| Compound | Symmetry | Case | Theory | Remark | Result | experimental value |
|---|---|---|---|---|---|---|
| tephroite (manganese orthosilicate) | - | - | r2SCAN meta-GGA | - | lattice constant a 10.530 Å; lattice constant b 6.249 Å; lattice constant c 4.891 Å | a = 10.6, b = 6.258, c = 4.903 Å (diffraction, on the paper's own axes) |
| rhombohedral Al3B2Ga3P8 | #160 | Se_P (site 1 of 8), sublattice concentration 1/24 | r2SCAN meta-GGA | - | lattice constant a 3.732 Å; lattice constant c 73.11 Å; mean distance from the doped site to its nearest neighbour 2.039 Å; change in volume per atom 0.998 % | - |
| orthorhombic Al2CuIr2MnZr2 | #42 | - | r2SCAN meta-GGA | - | lattice constant a 8.714 Å; lattice constant b 8.795 Å; lattice constant c 12.66 Å; density 10.12 g/cm³; mean distance to the nearest neighbour 2.653 Å | - |
| alpha-technetium trichloride | - | Te_Cl (site 2 of 3), sublattice concentration 1/18 | r2SCAN+rVV10 | - | lattice constant a 10.47 Å; lattice constant c 19.05 Å; mean distance from the doped site to its 2 nearest neighbours 2.723 Å; change in volume per atom -0.889 % | - |
| tetragonal GeMg4Mn4Si3 | #107 | uniaxial [110] strain of +1.5% | r2SCAN meta-GGA | not the ground state; doubtful: the cells may be in different spin or electronic states, so their differences needn't come from the stated change | lattice constant a 5.563 Å; lattice constant c 12.87 Å; density 3.951 g/cm³; mean distance to the nearest neighbour 2.562 Å; shortest distance from Mg to its first shell of neighbours 2.714 Å; longest distance from Mg to its first shell of neighbours 2.954 Å | - |
| hexagonal neptunium trichloride | #176 | uniaxial [0001] strain of +1% | DFT (PBEsol) | - | lattice constant a 7.253 Å; lattice constant c 4.236 Å; density 5.910 g/cm³; mean distance to the nearest neighbour 2.858 Å; shortest distance from Cl to its first shell of neighbours 2.858 Å; longest distance from Cl to its first shell of neighbours 2.859 Å | unstrained NpCl3 (P63/m): density = 5.6 g/cm³ (298 K); unstrained NpCl3 (Y(OH)3 type, P63/m): a = 7.42, c = 4.281 Å |
| tetragonal In5LaRe | #123 | - | DFT (PBEsol) | - | lattice constant a 4.734 Å; lattice constant c 7.510 Å; density 8.873 g/cm³; mean distance to the nearest neighbour 2.926 Å | - |
| NbW2AlN4 | Pm | - | r2SCAN meta-GGA | - | lattice constant a 5.376 Å; lattice constant b 3.126 Å; lattice constant c 5.786 Å | - |
| Sb5O7I | P21/c | - | DFT (PBEsol) | it relaxed far from the starting structure | lattice constant a 6.727 Å; lattice constant b 12.603 Å; lattice constant c 13.386 Å; cell angle β 121.30 degrees | - |
| rock-salt GaN | Fm-3m | - | r2SCAN meta-GGA | - | lattice constant a 4.224 Å; density 7.378 g/cm³; mean distance to the nearest neighbour 2.112 Å; mean distance from Ga to its 6 nearest neighbours 2.112 Å | GaN (P63mc): density = 6.09 g/cm³ (298 K) |
| AuBe5-type Ni5Zr | #216 | - | r2SCAN meta-GGA | - | lattice constant a 6.647 Å | a = 6.707 Å (AuBe5 type, powder) |
| hexagonal vanadium disilicide | - | - | r2SCAN meta-GGA | - | lattice constant a 4.532 Å; lattice constant c 6.321 Å; density 4.746 g/cm³; mean distance to the nearest neighbour 2.472 Å; shortest distance from Si to its first shell of neighbours 2.463 Å; longest distance from Si to its first shell of neighbours 2.649 Å | a = 4.571, c = 6.372 Å, density = 4.5 g/cm³ (hexagonal) |
| tetragonal MgSc2Zn | #99 | Al_Zn, sublattice concentration 1/8 | r2SCAN meta-GGA | - | lattice constant a 3.158 Å; lattice constant c 8.474 Å; mean distance from the doped site to its 12 nearest neighbours 2.980 Å; change in volume per atom 0.242 % | - |
| NbRh3 | Pm-3m | - | revPBE+D3 | - | lattice constant a 3.833 Å | a = 3.857 Å (diffraction) |
| Pb3Mg2Se5 | R-3m | -1% biaxial strain in the (11-20) plane | HSE06 hybrid DFT | - | lattice constant a 4.123 Å; lattice constant c 51.21 Å; density 6.973 g/cm³; mean distance to the nearest neighbour 2.889 Å; shortest distance from Se to its first shell of neighbours 2.757 Å; longest distance from Se to its first shell of neighbours 3.056 Å | - |
| orthorhombic GaInSc4 | #38 | - | r2SCAN meta-GGA | - | lattice constant a 6.206 Å; lattice constant b 4.924 Å; lattice constant c 8.535 Å; density 4.640 g/cm³; mean distance to the nearest neighbour 2.913 Å; mean distance from Ga to its 11 nearest neighbours 3.100 Å | - |
| rhombohedral As4Ga7N3 | #146 | - | HSE06 hybrid DFT | - | lattice constant a 9.609 Å; lattice constant c 8.938 Å; density 5.784 g/cm³; mean distance to the nearest neighbour 2.138 Å; mean distance from As to its 4 nearest neighbours 2.422 Å | - |
| orthorhombic Se5Th2 | #60 | - | r2SCAN0 | - | lattice constant a 8.005 Å; lattice constant b 10.654 Å; lattice constant c 8.049 Å | a = 7.922, b = 10.716, c = 7.938 Å (diffraction, on the paper's own axes) |
| tetragonal AlNb2Sb3 | #115 | - | r2SCAN meta-GGA | - | lattice constant a 3.833 Å; lattice constant c 8.366 Å | - |
| Rb2PdHg2Cl8 | C2/m | - | HSE06 hybrid DFT | - | lattice constant a 11.66 Å; lattice constant b 7.055 Å; lattice constant c 10.26 Å | a = 11.462 Å (on the paper's own axes) |
| Au3Cu | Pm-3m | - | r2SCAN meta-GGA | - | lattice constant a 4.011 Å; density 16.84 g/cm³; mean distance to the nearest neighbour 2.836 Å; shortest distance from Cu to its first shell of neighbours 2.836 Å; longest distance from Cu to its first shell of neighbours 2.836 Å | a = 3.985 Å (cP4) |
| K2ZrF6 | C2/c | Cl substituting for F (5-fold site), 1 in 24 | HSE06 hybrid DFT | - | lattice constant a 6.677 Å; lattice constant b 11.74 Å; lattice constant c 7.052 Å; mean distance from the doped site to its nearest neighbour 2.602 Å; change in volume per atom 3.754 % | - |
| rhombohedral Ba2CaO3S3Zn3 | #146 | biaxially strained by -1.5% in the (0001) plane | r2SCAN meta-GGA | - | lattice constant a 6.712 Å; lattice constant c 18.01 Å; density 4.644 g/cm³; mean distance to the nearest neighbour 2.146 Å; shortest distance from Ba to its first shell of neighbours 2.506 Å; longest distance from Ba to its first shell of neighbours 2.515 Å | - |
| orthorhombic Cd2MgS3 | #36 | - | r2SCAN meta-GGA | - | lattice constant a 12.34 Å; lattice constant b 7.123 Å; lattice constant c 6.674 Å; density 3.911 g/cm³; mean distance to the nearest neighbour 2.479 Å | - |